DFT results

We ran PBEsol on wurtzite ZnS (P63mc) (at 7.5 GPa) and found that its C13 is 78.65 GPa, its C33 is 186.3 GPa, its C44 is 26.13 GPa, its Poisson's ratio from the Hill-averaged bulk and shear moduli is 0.368, its longitudinal wave speed cL in a polycrystal is 5.803 km s⁻¹ and its S-wave velocity of the polycrystalline material is 2.649 km s⁻¹. When ZnS (P63mc) at ambient pressure is measured, the C13 is 50.9 GPa, the C33 is 140.8 GPa, the C44 is 29 GPa (single crystal, ultrasonic) and the Poisson's ratio is 0.31 (single crystal). When ZnS (sphalerite, F-43m) at ambient pressure is measured, the longitudinal speed of sound is 5.31 km/s and the transverse speed of sound is 2.56 km/s (mean value for mineral). We ran LDA on BAl2P2As (I-4m2, No. 119) and found that its C13 is 70.36 GPa, its C33 is 190.8 GPa, its C44 is 63.96 GPa, its Poisson's ratio from the Hill-averaged bulk and shear moduli is 0.265, its Vickers hardness HV from an empirical formula is 8.492 GPa and its longitudinal wave speed cL in a polycrystal is 7.433 km s⁻¹. When Ti2RuAl (P4/mmm, No. 123) is calculated with PBEsol, the C13 is 141.8 GPa, the C33 is 180.2 GPa, the C44 is 76.00 GPa, the Poisson's ratio from the Hill-averaged bulk and shear moduli is 0.349, the longitudinal wave speed cL in a polycrystal is 6.102 km s⁻¹ and the S-wave velocity of the polycrystalline material is 2.935 km s⁻¹. We ran PBEsol on hcp Tc (P63/mmc) and found that its C13 is 205.2 GPa, its C33 is 590.2 GPa, its C44 is 147.4 GPa, its Poisson's ratio from the Hill-averaged bulk and shear moduli is 0.298, its longitudinal wave speed cL in a polycrystal is 6.784 km s⁻¹ and its S-wave velocity of the polycrystalline material is 3.637 km s⁻¹. Experimentally, Tc (P63/mmc) has a Poisson's ratio of 0.31 (hcp), a longitudinal speed of sound of 6220 m/s (hcp, polycrystal, 298 K) and a transverse speed of sound of 3270 m/s (hcp, polycrystal, 298 K). We ran PBEsol on AlB2-type lutetium diboride and found that its C13 is 81.89 GPa, its C33 is 364.6 GPa, its C44 is 189.1 GPa, its Poisson's ratio from the Hill-averaged bulk and shear moduli is 0.129, its longitudinal wave speed cL in a polycrystal is 6.601 km s⁻¹ and its S-wave velocity of the polycrystalline material is 4.307 km s⁻¹. We ran PBEsol on Ti2CuAl (P4/mmm, No. 123) and found that its C13 is 111.6 GPa, its C33 is 182.4 GPa, its C44 is 107.5 GPa, its ħω_p (directional average) is 3.795 eV, its Drude plasma frequency for light polarized in the basal plane is 4.099 eV and its ħω_p,c is 3.099 eV. We ran PBEsol on MoRuRhAl (P4mm, No. 99) and found that its C13 is 211.7 GPa, its C33 is 324.1 GPa, its C44 is 164.8 GPa, its ħω_p (directional average) is 5.934 eV, its Drude plasma frequency for light polarized in the basal plane is 6.165 eV and its ħω_p,c is 5.442 eV. We ran PBEsol on Ru2RhAg (P3m1, No. 156) and found that its C13 is 125.3 GPa, its C33 is 390.3 GPa, its C44 is 65.97 GPa, its ħω_p (directional average) is 6.721 eV, its Drude plasma frequency for light polarized in the basal plane is 7.398 eV and its ħω_p,c is 5.104 eV. We ran PBEsol on Ti2CAs (R-3m, No. 166) and found that its C13 is 139.2 GPa, its C33 is 211.6 GPa, its C44 is 96.01 GPa, its ħω_p (directional average) is 4.404 eV, its Drude plasma frequency for light polarized in the basal plane is 4.920 eV and its ħω_p,c is 3.125 eV. When TiCuAl2 (P4/mmm, No. 123) is calculated with r²SCAN, the C13 is 87.70 GPa, the C33 is 197.5 GPa, the C44 is 105.8 GPa, the ħω_p (directional average) is 4.685 eV, the Drude plasma frequency for light polarized in the basal plane is 4.410 eV and the ħω_p,c is 5.191 eV. We ran PBEsol on ZrWC (P3m1, No. 156) and found that its C13 is 136.5 GPa, its C33 is 423.4 GPa, its C44 is 56.14 GPa, its ħω_p (directional average) is 1.755 eV, its Drude plasma frequency for light polarized in the basal plane is 1.761 eV and its ħω_p,c is 1.742 eV. When NbRuAl2 (I-4m2, No. 119) is calculated with PBEsol, the C13 is 158.8 GPa, the C33 is 217.6 GPa, the C44 is 61.39 GPa, the ħω_p (directional average) is 3.944 eV, the Drude plasma frequency for light polarized in the basal plane is 2.784 eV and the ħω_p,c is 5.583 eV. When WSi (P-6m2, No. 187) is calculated with PBEsol, the C13 is 206.9 GPa, the C33 is 424.8 GPa, the C44 is 210.2 GPa, the Poisson's ratio from the Hill-averaged bulk and shear moduli is 0.283, the longitudinal wave speed cL in a polycrystal is 5.701 km s⁻¹ and the S-wave velocity of the polycrystalline material is 3.135 km s⁻¹. We ran PBEsol on NbRh (P4/mmm, No. 123) and found that its C13 is 183.2 GPa, its C33 is 405.8 GPa, its C44 is 118.3 GPa, its Poisson's ratio from the Hill-averaged bulk and shear moduli is 0.336, its longitudinal wave speed cL in a polycrystal is 5.864 km s⁻¹ and its S-wave velocity of the polycrystalline material is 2.915 km s⁻¹. When B2NP (P-4m2) is calculated with GFN1-xTB (tight binding), the C13 is 137.3 GPa, the C33 is 456.4 GPa, the C44 is 216.5 GPa, the Poisson's ratio from the Hill-averaged bulk and shear moduli is 0.186, the Vickers hardness HV from an empirical formula is 28.93 GPa and the longitudinal wave speed cL in a polycrystal is 12.55 km s⁻¹. We ran PBEsol on MoSiC2 (R3m, No. 160) and found that its C13 is 121.4 GPa, its C33 is 435.1 GPa, its C44 is 74.37 GPa, its ħω_p (directional average) is 3.135 eV, its Drude plasma frequency for light polarized in the basal plane is 3.465 eV and its ħω_p,c is 2.339 eV. We ran PBEsol on TiTaRuAl (P4mm) and found that its C13 is 132.7 GPa, its C33 is 158.6 GPa, its C44 is 77.20 GPa, its ħω_p (directional average) is 4.143 eV, its Drude plasma frequency for light polarized in the basal plane is 4.718 eV and its ħω_p,c is 2.640 eV. We ran r²SCAN on HfZrCO (P4/mmm) and found that its C13 is 92.46 GPa, its C33 is 559.7 GPa, its C44 is 107.4 GPa, its Poisson's ratio from the Hill-averaged bulk and shear moduli is 0.262, its longitudinal wave speed cL in a polycrystal is 6.444 km s⁻¹ and its S-wave velocity of the polycrystalline material is 3.662 km s⁻¹. When TiTaCN (P4/mmm, No. 123) is calculated with PBEsol, the C13 is 115.2 GPa, the C33 is 723.6 GPa, the C44 is 170.5 GPa, the Poisson's ratio from the Hill-averaged bulk and shear moduli is 0.231, the longitudinal wave speed cL in a polycrystal is 7.615 km s⁻¹ and the S-wave velocity of the polycrystalline material is 4.504 km s⁻¹. We ran PBEsol on Zr2CP (P-3m1, No. 164) and found that its C13 is 125.1 GPa, its C33 is 277.1 GPa, its C44 is 62.19 GPa, its ħω_p (directional average) is 3.704 eV, its Drude plasma frequency for light polarized in the basal plane is 3.746 eV and its ħω_p,c is 3.620 eV. When Cu2RhPt (P4mm, No. 99) is calculated with r²SCAN, the C13 is 184.6 GPa, the C33 is 227.3 GPa, the C44 is 115.4 GPa, the ħω_p (directional average) is 5.518 eV, the Drude plasma frequency for light polarized in the basal plane is 5.955 eV and the ħω_p,c is 4.518 eV. We ran r²SCAN on TaNbC (P3m1, No. 156) and found that its C13 is 135.1 GPa, its C33 is 488.8 GPa, its C44 is 111.6 GPa, its ħω_p (directional average) is 3.372 eV, its Drude plasma frequency for light polarized in the basal plane is 3.243 eV and its ħω_p,c is 3.616 eV. We ran PBEsol on BaAlSiH (P3m1) and found that its C13 is 27.55 GPa, its C33 is 63.89 GPa, its C44 is 44.81 GPa, its Poisson's ratio from the Hill-averaged bulk and shear moduli is 0.192, its longitudinal wave speed cL in a polycrystal is 5.242 km s⁻¹ and its S-wave velocity of the polycrystalline material is 3.236 km s⁻¹. When aluminium nitride (AlN) (+4.5% (0001) biaxial strain) is calculated with PBEsol, the C13 is 97.98 GPa, the C33 is 215.9 GPa, the C44 is 125.5 GPa, the E_strain is 52.87 meV per atom, the mean in-plane stress σ∥ (positive = tensile) is 16.62 GPa and the Poisson's ratio from the Hill-averaged bulk and shear moduli is 0.215. As measured, unstrained AlN (P63mc) has a C13 of 98.9 GPa (single crystal, 300 K), a C33 of 388.5 GPa (single crystal, ultrasonic pulse-echo), a C44 of 118 GPa and a Poisson's ratio of 0.234 (polycrystal, ultrasonic). We ran PBEsol on CuAu-ordered InGaP2 (P-4m2, No. 115) (-2% (001) biaxial strain) and found that its C13 is 61.11 GPa, its C33 is 128.7 GPa, its C44 is 51.47 GPa, its E_strain is 6.524 meV per atom, its mean in-plane stress σ∥ (positive = tensile) is -2.340 GPa and its Poisson's ratio from the Hill-averaged bulk and shear moduli is 0.289. When NbAgCuAl (P4mm) is calculated with PBEsol, the C13 is 123.2 GPa, the C33 is 186.0 GPa, the C44 is 103.5 GPa, the ħω_p (directional average) is 4.854 eV, the Drude plasma frequency for light polarized in the basal plane is 5.268 eV and the ħω_p,c is 3.897 eV. We ran r²SCAN on ZrNbSi (P3m1, No. 156) and found that its C13 is 92.98 GPa, its C33 is 222.3 GPa, its C44 is 57.79 GPa, its ħω_p (directional average) is 4.427 eV, its Drude plasma frequency for light polarized in the basal plane is 4.909 eV and its ħω_p,c is 3.255 eV. When HfWN2 (P-6m2, No. 187) is calculated with PBEsol, the C13 is 164.9 GPa, the C33 is 642.9 GPa, the C44 is 200.3 GPa, the ħω_p (directional average) is 1.891 eV, the Drude plasma frequency for light polarized in the basal plane is 2.237 eV and the ħω_p,c is 0.849 eV. When TiWN (P3m1, No. 156) is calculated with r²SCAN, the C13 is 197.4 GPa, the C33 is 463.5 GPa, the C44 is 124.1 GPa, the ħω_p (directional average) is 5.541 eV, the Drude plasma frequency for light polarized in the basal plane is 5.380 eV and the ħω_p,c is 5.850 eV. When AgCuAl (P3m1, No. 156) is calculated with LDA, the C13 is 89.26 GPa, the C33 is 233.2 GPa, the C44 is 39.76 GPa, the Poisson's ratio from the Hill-averaged bulk and shear moduli is 0.359, the longitudinal wave speed cL in a polycrystal is 4.881 km s⁻¹ and the S-wave velocity of the polycrystalline material is 2.291 km s⁻¹. When YScGaN3 (P3m1) (-0.75% biaxial strain in the (0001) plane) is calculated with PBEsol, the C13 is 105.7 GPa, the C33 is 395.7 GPa, the C44 is 81.70 GPa, the E_strain is 1.970 meV per atom, the mean in-plane stress σ∥ (positive = tensile) is -3.390 GPa and the Poisson's ratio from the Hill-averaged bulk and shear moduli is 0.312. When TiWC (P3m1, No. 156) is calculated with PBEsol, the C13 is 134.0 GPa, the C33 is 485.2 GPa, the C44 is 102.9 GPa, the ħω_p (directional average) is 1.719 eV, the Drude plasma frequency for light polarized in the basal plane is 1.604 eV and the ħω_p,c is 1.927 eV.